K3Rh(C2O4)2Cl2·4H2O in C2/m, monoclinic was studied in r2SCAN (remark: without LO-TO splitting), where its top zone-centre optical mode equals 3719 cm⁻¹.
Within r2SCAN, WRu4Al3 in I4/mmm, tetragonal (uniaxial [100] strain of -2.25%, laterally clamped) (remark: without LO-TO splitting) is found to have a top zone-centre optical mode of 385 cm⁻¹.
In the lab, unstrained WS2 (P63/mmc) shows a highest zone-centre phonon of 438.3 cm⁻¹ (powder, 300 K, infrared reflectance). Within GFN1-xTB (tight binding), 2H-tungsten(IV) sulfide (+1.12% [11-20]/[0001] shear strain) (remark: doubtful: it relaxed to a cell whose proportions differ from the given one's by over 8%; without LO-TO splitting) is found to have a top zone-centre optical mode of 450 cm⁻¹.
Sn2SiGe5 in Cm, monoclinic ((001) biaxial strain, ε = +3%) was studied in LDA (remark: without LO-TO splitting), where its top zone-centre optical mode equals 361 cm⁻¹.
Within PBEsol, MgZn3Se3Te in P3m1 (+1% biaxial strain in the (11-20) plane) (remark: without LO-TO splitting) is found to have a top zone-centre optical mode of 297 cm⁻¹.
SnSi3 in P-4m2, tetragonal (P = 2 GPa) was studied in PBEsol (remark: without LO-TO splitting), where its top zone-centre optical mode equals 471 cm⁻¹.
Within MACE-MPA-0 (machine-learned potential), SbInS3 in R3c (remark: without LO-TO splitting) is found to have a top zone-centre optical mode of 292 cm⁻¹.
LuGaTe3 in Cmc21, orthorhombic was studied in rVV10 (remark: without LO-TO splitting), where its top zone-centre optical mode equals 206 cm⁻¹.
PtSSe in R-3m (+3.6% shear strain between [1-100] and [0001]) was studied in r2SCAN+D3(BJ) (remark: without LO-TO splitting), where its top zone-centre optical mode equals 336 cm⁻¹.
Within r2SCAN, CsNa2Cl3·2H2O in C2/c, monoclinic (remark: without LO-TO splitting) is found to have a top zone-centre optical mode of 3572 cm⁻¹.
Within PBEsol, Mg2SO in Cmmm, orthorhombic (+1.8% [010]/[100] shear strain) (remark: without LO-TO splitting) is found to have a top zone-centre optical mode of 535 cm⁻¹.
Within r2SCAN, Ba2TiOS3 in Immm (on the lattice of Ba2HfOS3) (remark: doubtful: two programs disagree under PBEsol; without LO-TO splitting) is found to have a top zone-centre optical mode of 358 cm⁻¹.
Within r2SCAN, hexagonal Mn5Si3 (remark: without LO-TO splitting) is found to have a top zone-centre optical mode of 444 cm⁻¹.
Within Hartree-Fock+SOC, GaGeP in P3m1, trigonal (+1.5% [0001]/[11-20] shear strain) (remark: without LO-TO splitting) is found to have a top zone-centre optical mode of 415 cm⁻¹.
CoTeCl in P21/m, monoclinic was studied in rev-vdW-DF2 (remark: without LO-TO splitting), where its top zone-centre optical mode equals 277 cm⁻¹.
Within PBEsol, ZnHg3Te4 in Amm2, orthorhombic (remark: without LO-TO splitting) is found to have a top zone-centre optical mode of 169 cm⁻¹.